Calculated properties

Task: estimate the r²SCAN result for NaGa(SeO3)2 [Pnma].
Answer: mass density 4.43 g cm⁻³

Q: What does mBEEF give for Cu3Ti [Pm-3m]?
A: The near-Fermi-level density of states (DOS, window half-width ≈ 0.2 eV) is 1.153 states/eV per atom, the average Fermi velocity is 2.761 10⁵ m/s, the spin polarisation near the Fermi level is 45.21 % and the max. atomic spin moment ms is 1.145 μB.

Q: What does HSE06 give for C2Ge2Nb3Ti [P3m1]?
A: The K0 is 199 GPa.

Task: estimate the r²SCAN result for the (0001) surface of BaAl2O(BO3)2 [R32] (ending in half a plane of Ba over O3B, from the bulk band edges).
Answer: surface ionisation energy 4.43 eV

Q: What does r²SCAN give for Ca2Rh3PdSn4 [P-4m2]?
A: The C11 is 117 GPa, the C12 is 70.6 GPa, the C13 is 100 GPa, the C33 is 130 GPa, the C44 is 16.9 GPa and the C66 is 5.8 GPa.

Task: estimate the r²SCAN result for B6GaO12PZn3 [R3m].
Answer: boron 2p occupation number per atom 1.1, occupied B 2p band center relative to the valence band maximum -6.77 eV, phosphorus 3p occupation number per atom 4.5, occupied P 3p band center relative to the valence band maximum -1.15 eV, oxygen 2p occupation number per atom 5.0 and occupied O 2p band center relative to the valence band maximum -4.33 eV

Q: What does r²SCAN+U give for Cr2FeKO8 [C2/m]?
A: The G-modulus is 20 GPa and the modulus of elasticity is 49 GPa.

Task: estimate the r²SCAN result for Fe2Sc6Te [Immm].
Answer: Sc-site μ_spin magnitude (incl. SOC) 0.27 μB and total spin mag. moment incl. SO coupling 1.09 μB per formula unit

Task: estimate the r²SCAN result for the (001) surface of Y6C2PSe3 [C2/m] (ending in half a plane of P over Y).
Answer: change in distance of the outermost P atoms from the slab midplane on relaxation 0.03 Å

Q: What does r²SCAN give for Au2Pd2Sc [C2/m]?
A: The free-carrier plasma energy without interband screening is 3.87 eV, the smallest eigenvalue of the unscreened plasma frequency tensor is 3.13 eV, the lowest plasmon energy is 10.06 eV, the solar absorptance of an opaque sample is 45 %, the visible light transmittance of a 10 nm film is 22 % and the hyperbolic window width is 0.00 eV.

Task: estimate the r²SCAN result for laurionite (ClHOPb).
Answer: O–H nearest-neighbor distance 0.97 Å, Pb–O nearest-neighbor distance 2.40 Å and H–Cl nearest-neighbor distance 2.66 Å

Q: What does r²SCAN+rVV10 give for LiNpSn2Br8 [P2/m]?
A: The volume per atom is 32.7 Å³/atom.

Task: estimate the r²SCAN+U and HSE06 result for Ca2CrVO7 [Cm].
Answer: high-frequency dielectric constant 3.44, ε0 − ε∞ 6.12, index of refraction (n) 1.85, birefringence Δn 0.082, below-bandgap Fresnel reflectance 0.090 and electronic polarisability 17.2 Å³ per formula unit

Task: estimate the PBEsol result for C2VW [Pmm2].
Answer: wavenumber of the lowest-lying optical phonon at the Brillouin zone centre (negative if imaginary) 212.0 1/cm

Task: estimate the r²SCAN+rVV10 result for Bi2PbRb2 [C2/m].
Answer: bismuth 6s occupation number per atom 1.8, occupied Bi 6s band center relative to the valence band maximum -10.39 eV, bismuth 6p occupation number per atom 3.7 and occupied Bi 6p band center relative to the valence band maximum -1.74 eV

Q: What does r²SCAN give for CuMg9O10 [C2/m]?
A: The net magnetization is 0.00 μB/atom.

Q: What does PBEsol give for MoSi2-type PdTi2 ((100) in-plane biaxial strain of -4.5%, no out-of-plane cell relaxation)?
A: The wavenumber of the lowest-lying optical phonon at the Brillouin zone centre (negative if imaginary) is 186.6 1/cm.

Task: estimate the HSE06 + spin-orbit coupling result for electrons as charge carriers in laurionite-type HIOSr.
Answer: S (600 K, doping 1e+18 cm⁻³) -433 μV K⁻¹, S (600 K, doping 1e+19 cm⁻³) -240 μV K⁻¹ and S (600 K, doping 1e+20 cm⁻³) -88 μV K⁻¹

Q: What does HISS+SOC give for OsOCl2 [Immm]?
A: The calculated bandgap is 0.00 eV.

Q: What does vdW-DF-cx give for PdS2O7 [I4/m]?
A: The mass density is 3.07 g cm⁻³ and the energy relative to competing phases is 29 meV per atom.

When HfO3Pb (perovskite, Pbam) is measured, the band gap is 3.4 eV (optical measurement).
Q: What does HSE06 give for HfO3Pb [I4/m]?
A: The calculated min. direct gap is 3.42 eV.

Task: estimate the r²SCAN+U result for CoF6Rb3 [C2/m] (remark: without LO-TO splitting).
Answer: ω_max(Γ) 517 1/cm

Q: What does BEEF-vdW give for BaMg2O8P2 [P-3] (remark: doubtful: it includes the strain energy of another functional's geometry)?
A: The formation energy is -2.81 eV per atom.

Q: What does r²SCAN give for CaEu2O6Te [R-3]?
A: The Js is 1.17 T.